double perovskite Ba2YSbO6 (Fm-3m), electrons by HSE06 with spin–orbit coupling => highest power factor over relaxation time (with a coefficient of at least 100 microvolt per K, 300 K) 2.6 ×10¹⁰ W/(m K² s), highest power factor over relaxation time (with a coefficient of at least 100 microvolt per K, 600 K) 20 ×10¹⁰ W/(m K² s)
magnesium manganese telluride (MgMn3Te4) (P-4m2) by r2SCAN+rVV10 (remark: without LO-TO splitting) => top optical phonon 283 cm⁻¹
MoSrON2 (P1) by r²SCAN => gap slope with pressure -38.4 meV/GPa, computed gap slope with log volume 4.54 eV, computed least direct gap slope with log volume 4.47 eV, hydrostatic bulk modulus 118 GPa
Cu2CdSiTe4 (I-4), temperature: 600, bands: hse06, carriers: electrons, doping: 19 by AMSET without the carriers' screening of phonons (r2SCAN's bands fitted to HSE06's, with spin-orbit coupling) => share of polar phonons in the pure crystal's scattering of electrons at 600 K 84 %, rate at which polar phonons scatter electrons in the pure crystal at 600 K 38.8 per ps, Seebeck coefficient with 10¹⁹ electrons per cm³ at 600 K by AMSET -311 μV/K
BaCa2MgZn4 (R-3m) by r²SCAN => interband ε2 (0.5 eV) 83, interband ε2 (0.75 eV) 59, interband ε2 (1 eV) 40, interband ε2 (1.25 eV) 31, interband ε2 (1.5 eV) 21, interband ε2 (2 eV) 12
iron nickel gallium germanide (FeNi3GaGe3) (Pm), double counting: fixed, bands: r2scan, kelvin: 600 by r2SCAN+DMFT at 600 K with a fixed double counting, paramagnetic => paramagnet's gap by DMFT 0.0 eV, paramagnet's largest lasting local moment along one axis by DMFT 0.66 μB, largest instantaneous local moment along one axis by DMFT 1.81 μB
strontium magnesium ruthenium oxide (Sr10MgRu4O20) (I4/m), at 300 K by r²SCAN => cubic forces at classical thermal displacements percent of harmonic 16, four phonon percent of heat carrying phonons scattering 7
Mg3Pd3Zn2 (Immm) by rev-vdW-DF2 => density of states within about 0.4 eV of the Fermi level 0.266 states/eV per atom
V-Mn-Fe-Co compound VMnFeCo (F-43m) by r²SCAN => permittivity at 633 nm (ε1) 10, permittivity at 633 nm (ε2) 29
calcium titanium oxide (Ca6TiO8) (Fm-3m) by HSE06 => volume 13.9 Å³ per atom
Li2CuUS4 (P2/m) by HSE06 => computed least direct gap 0.58 eV
magnesium calcium zinc oxide (MgCaZn3O5) (Imm2) by HSE06 => computed smallest direct gap 3.157 eV
Tl6SI4 (P4/mnc) by r2SCAN+rVV10 => shear modulus 10.6 GPa, Young's modulus 26.0 GPa, Poisson ratio 0.22, density 7.31 g/cm³, hydrostatic bulk modulus 15.7 GPa, universal anisotropy index 0.08
yttrium palladium silicide (Y3Pd2Si4) (C2/m) by r²SCAN => shear modulus 53.9 GPa, Young's modulus 139 GPa, Poisson ratio 0.29, density 5.55 g/cm³, hydrostatic bulk modulus 103 GPa, universal anisotropy index 0.33
brown phase CuNd2BaO5 by PBE0 => volume 14.6 Å³ per atom [observed: volume 14.49 Å³/atom (diffraction)]
gold aluminum telluride (AuAlTe2) (Ibam), F_{Te} defect by HSE06 => transition level above valence band (+1/-1) 1.02 eV, transition level below conduction band (+1/-1) 0.38 eV
mercury beryllium oxide (HgBeO2) (P-1) by r2SCAN+rVV10 => bulk modulus 66 GPa
alpha-NaFeO2-type HfSrN2, N_{i} defect, in the growth that favours it most by r2SCAN with HSE06 band edges (remark: further charges may be stable) => formation energy with Fermi level at valence band top (charge +3) 2.45 eV, formation energy with Fermi level at valence band top (charge +1) 2.89 eV, formation energy with Fermi level at valence band top (charge 0) 3.81 eV, formation energy with Fermi level at valence band top (charge -1) 4.66 eV
silver manganese chromium sulfide (AgMnCrS4) (Imma) by r²SCAN => rms displacement along one axis at 298 K (Ag) 0.109 Å, rms displacement along one axis at 298 K (Mn) 0.084 Å, rms displacement along one axis at 298 K (Cr) 0.084 Å, rms displacement along one axis at 298 K (S) 0.089 Å
Ba6TeSe2S3 (C2/m), electrons by r2SCAN with spin–orbit coupling => highest power factor over relaxation time (300 K) 11 ×10¹⁰ W/(m K² s), highest power factor over relaxation time (600 K) 29 ×10¹⁰ W/(m K² s), highest power factor over relaxation time (900 K) 49 ×10¹⁰ W/(m K² s)
LaTeF (P4/nmm) by r²SCAN => hole mass (in the ab plane) 0.38 m_e, hole mass (along c) 4.8 m_e
cotunnite (plumbous chloride) (Pnma), (101) facet, top layer Cl, then Pb by r2SCAN+rVV10 => filled surface states above valence top 0.19 eV, empty surface states below conduction bottom 0.51 eV, tensile surface stress averaged over directions 0.4 N/m
NaAmW2O8 (I-4) by r²SCAN => bulk over shear modulus 2.31, longitudinal sound speed 3.93 km/s, transverse sound speed 2.06 km/s, mean sound speed 2.30 km/s, Debye temperature 290 K, minimum lattice thermal conductivity 0.80 W/(m K)
CaC2 (calcium dicarbide) (Immm) by HSE06 => computed band gap 3.78 eV